DFT results

crystal & symmetry & measured & theory & remark & formation enthalpy [eV atom⁻¹] \\
\hline
AlNi$_2$Sc & P4/mmm, tetragonal & - & r2SCAN+rVV10 & doubtful: it includes the strain energy of another functional's geometry & -0.55 \\
Sc6Pd7Al16 & Fm-3m & - & r²SCAN & - & -0.77 \\
sodium monouranate & P2/m, monoclinic & Na2UO4 (phase not stated): formation enthalpy = -1862 kJ/mol (298 K) & r2SCAN+rVV10 & - & -2.80 \\
Ti3Mo5 & P4/mmm & - & LDA+SOC & - & -0.16 \\
V$_3$Sb$_2$ & R$\bar{3}$m, rhombohedral & - & r2SCAN+SOC & doubtful: it includes the strain energy of another functional's geometry & -0.21 \\
Rh$_3$Te$_4$ & C2/m, monoclinic & - & GGA-PBEsol & - & -0.41 \\
FeFrP & C2/m, monoclinic & - & r2SCAN+rVV10 & - & -0.39 \\
Cd$_2$ZnSe$_3$ & I2$_1$2$_1$2$_1$, orthorhombic & - & r²SCAN & - & -0.66 \\
Al$_4$Au$_2$Sc$_3$ & C2/m, monoclinic & - & r²SCAN & - & -0.68 \\
TiTcO4 & Cmmm & - & r²SCAN & - & -2.48 \\
AlNaPoTe & Ima2, orthorhombic & - & PET-MAD-S 1.6 (machine-learned potential) & - & -0.72 \\
FePt4Cu3 & P4/mmm & - & r²SCAN & - & -0.26 \\
InSiTe3 & P-31m & - & r2SCAN+rVV10 & - & -0.30 \\
GaNi$_4$Ti & F$\bar{4}$3m, cubic & - & r²SCAN & - & -0.32 \\
Co$_2$MoTi$_3$Si$_3$ & Amm2, orthorhombic & - & GGA-PBEsol & - & -0.80 \\
chalcopyrite silver indium telluride & - & formation enthalpy = -115 kJ/mol, or -0.298 eV per atom (at 298 K, by electromotive force measurements) & HSE & - & -0.42 \\